Calculated properties

| compound | symmetry | system | functional | remark | result | lab value |
|---|---|---|---|---|---|---|
| CuGaTeSe | Cc | Cu vacancy | r2SCAN+rVV10 with HSE06 band edges | - | (0/-) charge transition level above the VBM 0.04 eV; (0/-) charge transition level below the CBM 1.32 eV | - |
| CoMn2NbO6 | P1 | - | PBEsol | - | G_Hill 47.02 GPa; VRH Young's modulus 126.7 GPa; maximum atom-resolved spin moment 3.606 μB; Voigt-Reuss-Hill Poisson ratio ν_VRH 0.347; polycrystalline longitudinal sound velocity 5.946 km/s; aggregate shear-wave velocity VS 2.875 km/s | - |
| AgTiTeO₆ | C2/c, No. 15 | at T = 300 K | r2SCAN | - | median group velocity vg of the heat carriers in the most thermally resistive direction 1.4 km/s; median relaxation time τ of the heat carriers in the most thermally resistive direction 16 ps | - |
| Sr₃MgGa₂ | P4/mmm, No. 123 | - | r2SCAN | - | average Bader volume of Sr 22.4 Å3; average Bader volume of Mg 43.6 Å3; average Bader volume of Ga 39.2 Å3 | - |
| VPdPt₆ | P4/mmm, No. 123 | - | r2SCAN | - | shear elastic modulus 93.5 GPa; Young's modulus 250 GPa; negative ratio of transverse to axial strain 0.34; density 18.5 g cm⁻³; hydrostatic bulk modulus 252 GPa; elastic anisotropy (universal index) 0.29 | - |
| Ba₂As₆O₁₁ | P1̄, No. 2 | - | r2SCAN | - | distance to the convex hull 0.0 meV per atom; atomisation energy per atom 4.56 eV/atom; density 4.65 g cm⁻³ | - |
| CaLaAl | P6₃/mmc, No. 194 | - | r2SCAN | - | absorption cross section per unit volume of a small sphere in water from 400 to 700 nm 21 μm²/μm³; absorption cross section per unit volume of a small sphere in water from 700 to 1350 nm 4.4 μm²/μm³ | - |
| ScCo₂NiC | P4/mmm, No. 123 | - | r2SCAN+SOC | - | spin magnetization 0.64 T | - |
| Rb₂WCl₆ | C2/m, No. 12 | - | r2SCAN+U+rVV10 | - | elastic modulus c44 4.8 GPa; elastic modulus c55 3.6 GPa; elastic modulus c66 10.6 GPa; elastic modulus c15 -5.8 GPa; elastic modulus c25 5.4 GPa; elastic modulus c35 0.1 GPa | - |
| NaCu₃HfSe₄ | P4̄3m, No. 215 | temperature: 900, bands: hse06, carriers: electrons, doping: 19 | AMSET without the carriers' screening of phonons (r2SCAN's bands fitted to HSE06's, with spin-orbit coupling) | - | AMSET electron drift mobility at T = 900 K 28 cm²/(V s); electron drift mobility along the second-best axis at T = 900 K from AMSET 28 cm²/(V s); polar optical phonon (POP) fraction of intrinsic electron scattering at 900 K 92 %; 1/τ_POP (electrons, pure crystal, 900 K) 134.6 per ps; μe (n = 10¹⁹ cm⁻³, 900 K, AMSET) 23 cm²/(V s); n-type electrical conductivity from AMSET at a carrier density of 10¹⁹ cm⁻³ and T = 900 K 37 S/cm | - |
| Sr2SnI6 | C2/m | +3% biaxial strain in the (001) plane | r2SCAN+D3(BJ) | without LO-TO splitting | ω_max(Γ) 140 1/cm | - |
| ZnIn₂SnP₄ | I4̄2m, No. 121 | - | r2SCAN | - | F_vib(50 K) 39 meV per atom; F_vib(100 K) 35 meV per atom; F_vib(200 K) 18 meV per atom; F_vib(298 K) -9 meV per atom; F_vib(600 K) -133 meV per atom; F_vib(1000 K) -355 meV per atom | - |
| cubic antiperovskite Ca₃SnO | - | at T = 600 K | r2SCAN | - | cubic anharmonicity of the forces at classical thermal amplitudes as a percentage of the harmonic term 19; percent 4-phonon contribution to τ⁻¹ of heat-carrying phonons 17; percent of lattice heat conduction due to interband phonon tunneling 9 | - |
| B2 HoMg(100)/orthorhombic Sb₂Se₃(100) | - | - | r2SCAN+rVV10 with HSE06 band edges | this method failed a lab check: a barrier's change between two metals on one substrate; 4f levels left out | Schottky barrier height for electrons 0.45 eV; Schottky barrier height for holes 0.89 eV | - |
| K₂Hg₃Ge₂S₈ | Aea2, No. 41 | - | r2SCAN+rVV10 | - | average Bader volume of K 20.5 Å3; average Bader volume of Hg 24.6 Å3; average Bader volume of Ge 12.6 Å3; average Bader volume of S 29.8 Å3 | - |
| MnP-type PtGe | Pnma, No. 62 | - | r2SCAN | - | calculated energy band gap 0.0 eV | band gap = 0 eV (a metal, no gap) |
| Rb2PbO3 | Pnma | Cr on Pb's site | r2SCAN with HSE06 band edges | further charges may be stable | number of unpaired spins in charge state +1 1; number of unpaired spins in charge state 0 0.00 | - |
| Ca₃Cu₄Zn₂ | C2/m, No. 12 | - | r2SCAN | - | D(EF) 0.50 per eV per atom | - |
| NdBi₃O₄Br₄ | Amm2, No. 38 | - | r2SCAN+rVV10 | 4f levels left out | distance to the convex hull 0.0 meV per atom; density 7.63 g cm⁻³; formation energy E_f calculated with spin–orbit coupling (SOC) -1.684 eV/atom | - |
| Ba₂ZnO₃ | C2/c, No. 15 | - | HSE06 | - | average volume per atom 17 Å³ per atom | volume = 17.36 Å³/atom (diffraction) |
| Pd₄CuTe | Cmcm, No. 63 | - | r2SCAN | - | reflectance at a wavelength of 450 nm 53 %; reflectance at a wavelength of 550 nm 60 %; reflectance at a wavelength of 633 nm 62 %; reflectance at a wavelength of 650 nm 62 % | - |
| cubic SrF₂ | - | - | LDA | - | highest zone-center phonon frequency with LO-TO splitting 399 1/cm; longitudinal optical phonon frequency at the Γ point 399 1/cm | zone-centre LO phonon = 391 cm⁻¹ (fluorite, single crystal, infrared) |
| Fr₄HgBi₂ | R3̄m, No. 166 | - | r2SCAN+rVV10 | - | average Bader volume of Fr 52.5 Å3; average Bader volume of Hg 40.8 Å3; average Bader volume of Bi 66.0 Å3 | - |
| C15 ScAl2 | Fd-3m | - | r2SCAN | - | critical temperature for superconductivity with Coulomb parameter μ* = 0.10 0.00 K; critical temperature for superconductivity with Coulomb parameter μ* = 0.16 0.00 K | - |
| Nd2Ir2O7 | Fd-3m | - | r2SCAN | - | mean sound velocity vm 3.14 km/s; characteristic Debye temperature Θ 401 K; minimal lattice thermal conductivity (k_min) 1.2 W m-1 K-1 | - |
| Ca₃In₂Sn₄ | C2/m, No. 12 | - | r2SCAN | - | average Bader charge of Ca 1.38 e; average Bader charge of In -0.15 e; average Bader charge of Sn -0.96 e | - |
| CaAgIn | Imm2, No. 44 | - | r2SCAN | - | shear elastic modulus 21.3 GPa; Young's modulus 56.3 GPa; negative ratio of transverse to axial strain 0.32; density 5.83 g cm⁻³; hydrostatic bulk modulus 51.1 GPa; elastic anisotropy (universal index) 0.31 | - |
| CsErP₂O₇ | P2₁/c, No. 14 | - | r2SCAN | - | O 2p electron count per atom (filled states) 5.0; centre of gravity of the occupied O 2p states with respect to the top of the valence band -2.55 eV | - |
| C₃₂H₁₆Cl₂GeN₈ | P1̄, No. 2 | - | r2SCAN+rVV10 | - | effective electron mass along a direction 20° from [010] 1.4 m_0; electron mass 19° off the ab-plane normal 2.7 m_0; effective electron mass at 6° to the a* axis 16 m_0 | - |
| fergusonite LuNbO₄ | - | interstitial O (Oᵢ) | r2SCAN with HSE06 band edges | - | zero-phonon line energy E_ZPL for capture of an electron by the defect with charge -1 2.48 eV; relaxation energy E_rel (electron capture, initial charge -1) 1.06 eV; average phonon energy for electron capture in charge state -1 60 meV; Huang–Rhys factor S (lower bound, electron capture, q = -1) 17.8; classical electron capture barrier ΔEb (initial charge -1) 0.48 eV; vertical emission energy for radiative electron capture by the -1 state 1.42 eV | - |
| Fe₃Ni | R3̄m, No. 166 | (246̄1) facet | r2SCAN | - | surface energy per unit area 2.6 J m-2 | - |
| Pm-3m ScPt(110) on Fd-3m ZnGa2O4(110) | - | - | r2SCAN+rVV10 | this method failed a lab check: work of separation | interface separation energy 2.96 J m-2 | - |